MnLaSi (space group P4/nmm) by r2SCAN meta-GGA → absorption of a small sphere in water (400 to 700 nm) 15 μm²/μm³, absorption of a small sphere in water (700 to 1350 nm) 5.2 μm²/μm³
Au4Pd3TiSc (space group Cm) by r2SCAN meta-GGA → formation energy -0.6 eV per atom
chalcopyrite GaAgS2 (space group I-42d) by r2SCAN+D3 → isotropic shear modulus 19.0 GPa, isotropic Young's modulus 52.2 GPa, isotropic Poisson's ratio 0.378, elastic constant C11 93.5 GPa, elastic constant C12 64.1 GPa, elastic constant C13 62.8 GPa; vs measured: shear modulus 19 GPa, Young's modulus 52 GPa, Poisson's ratio 0.37, C11 86.5 GPa (chalcopyrite), C12 56 GPa (average of published measurements), C13 59.6 GPa (average of published measurements)
NpPbNa2F8 (space group Pmmm) by r2SCAN+U → formation energy -3.3 eV per atom
ordered MoSe1.5S0.5 (space group P3m1), interstitial H atom by DD-RSH-CAM → transition level above valence band (+1/0) 0.94 eV, transition level below conduction band (+1/0) 0.29 eV
CaLiGe (space group P63/mmc) by DFT-LDA → formation energy -0.5 eV per atom
InSnTe3 (space group C2/m) by r2SCAN+rVV10 → colour CIELAB (L*) 74, colour CIELAB (a*) -1, colour CIELAB (b*) -3, colour CIELAB (C*) 3
Sn2Au3Ag3 (space group C2/m) by r2SCAN meta-GGA → field gradient Vzz (Sn) -11.6 ×10²¹ V/m², field gradient's asymmetry (Sn) 0.04
CuFeN (space group P4/nmm) by HSE06 hybrid DFT (remark: without LO-TO splitting) → highest zone-center phonon 529 cm⁻¹
Ru2W (space group C2/m) by r2SCAN meta-GGA → formation energy 0.0 eV per atom
AlZn2NaS4 (space group I-42m) by vdW-DF3-opt2 (remark: doubtful) → hole mass (harmonic mean over directions) 0.523 m_e
CoZr2Sc (space group Pnma) by MACE-MPA-0 (machine-learned potential) → shear modulus (Hill average) 33.88 GPa, Young's modulus (Hill average) 89.77 GPa, Poisson's ratio (Hill average) 0.325, longitudinal speed of sound in a polycrystal 4.715 km/s, transverse speed of sound in a polycrystal 2.403 km/s, elastic Debye temperature 294.1 K
In0.625Al0.375As0.875Sb0.125–InP heterointerface, strained to InP (001) by HSE06 + spin-orbit coupling → electron barrier from the first layer into the second -0.021 eV, hole barrier from the first layer into the second 0.510 eV, theoretical first layer's gap 0.896 eV, theoretical second layer's gap 1.384 eV
28.6Ga2O3·57.1SnO2·14.3In2O3 glass by r2SCAN with HSE06's shift (remark: a learned potential made the glass) → refractive index at 633 nm 2.023
Zr2SrBaO6 (space group Imm2) by diffusion Monte Carlo on cohesion (with LDA's fixed nodes, against r2SCAN) → correction by diffusion Monte Carlo to the cohesive energy -0.05 eV per atom
C15H11Cl2NO4 (space group P-1) by r2SCAN+rVV10 → mean Bader basin volume (C) 9.9 Å³, mean Bader basin volume (H) 5.7 Å³, mean Bader basin volume (O) 16.9 Å³, mean Bader basin volume (N) 7.1 Å³, mean Bader basin volume (Cl) 29.4 Å³
CuLa3N3 (space group P4/mmm) by HSE06 hybrid DFT → density of states within about 0.2 eV of the Fermi level 0.181 states/eV per atom
Sr2Pt4Ge3Bi (space group P-4m2) by r2SCAN meta-GGA → formation energy -0.8 eV per atom
RuSc4Cl6(120) surface (space group Pbam) by r2SCAN+rVV10 (remark: may be polar) → surface energy 0.3 J/m²
C6H8B2O4 (space group P-1), +2.4% (010) biaxial strain by G0W0+BSE → binding energy of the lowest direct exciton 1.533 eV, energy of the lowest bright exciton 4.425 eV, refractive index at 589 nm with excitons 1.726
AuAgBr2Cl2 (space group P-1) by r2SCANh → theoretical band gap 1.2 eV
PtSrGeSi2 (space group I4mm) by r2SCAN meta-GGA → plasma frequency 4.57 eV, rms Fermi velocity 7.20 ×10⁵ m/s, resistivity times mean free path 18.0 ×10⁻¹⁶ Ω m², lowest plasma frequency 3.87 eV, highest plasma frequency 4.88 eV, resistivity times mean free path along best axis 16.6 ×10⁻¹⁶ Ω m²
AlCoLa3S7 (space group P6_3) by r2SCAN meta-GGA → specific heat at 300 K 0.380 J/(g K)
amorphous Si70Al30 oxynitride with 35% N by r2SCAN+rVV10 (remark: a learned potential made the glass; this method failed its lab check; its conductivities tend to be low) → Allen-Feldman thermal conductivity (100 K) 0.469 W/(m K), Allen-Feldman thermal conductivity (150 K) 0.717 W/(m K), Allen-Feldman thermal conductivity (200 K) 0.902 W/(m K), Allen-Feldman thermal conductivity (250 K) 1.04 W/(m K), Allen-Feldman thermal conductivity (400 K) 1.28 W/(m K), Allen-Feldman thermal conductivity (500 K) 1.37 W/(m K)
PbAt2 (space group R-3m) by r2SCAN+rVV10 → electron mass (in the ab plane) 0.19 m_e, electron mass (along c) 0.57 m_e
Fe6Hf5Sc (space group Immm) by r2SCAN meta-GGA → resistivity times mean free path along worst axis 24.6 ×10⁻¹⁶ Ω m²
ThZrBi (space group I4/mmm), (001) surface by RPBE → adsorption energy of N by RPBE -1.60 eV
SnPt3SSe7 (space group P3m1), neutral Se vacancy (site 5 of 7), 48-atom cell, from the pure elements by DFT-LDA (remark: doubtful: it includes the strain energy of another functional's geometry) → formation energy 2.3 eV
GaCdZn (space group P4/nmm) by r2SCAN meta-GGA → density of states within about 0.4 eV of the Fermi level 0.311 states/eV per atom
Pn-3m SiC2N4(100) with a P4/nmm PrOBr(001) overlayer by r2SCAN+rVV10 with HSE06 band edges (remark: 4f levels left out) → valence offset (film less substrate) -0.40 eV, conduction offset (film less substrate) -0.58 eV
h-Fe7C3 by r2SCAN meta-GGA → electrons per atom (filled shells, Fe 3d) 6.7, band centre from the Fermi level (filled shells, Fe 3d) -2.94 eV, electrons per atom (filled shells, C 2p) 3.5, band centre from the Fermi level (filled shells, C 2p) -5.80 eV
Ru2FeAl (space group P4/mmm) by r2SCAN meta-GGA → electrons per atom (filled shells, Ru 4d) 7.5, band centre from the Fermi level (filled shells, Ru 4d) -2.52 eV, electrons per atom (filled shells, Fe 3d) 6.4, band centre from the Fermi level (filled shells, Fe 3d) -3.35 eV, electrons per atom (filled shells, Al 3p) 2.2, band centre from the Fermi level (filled shells, Al 3p) -3.68 eV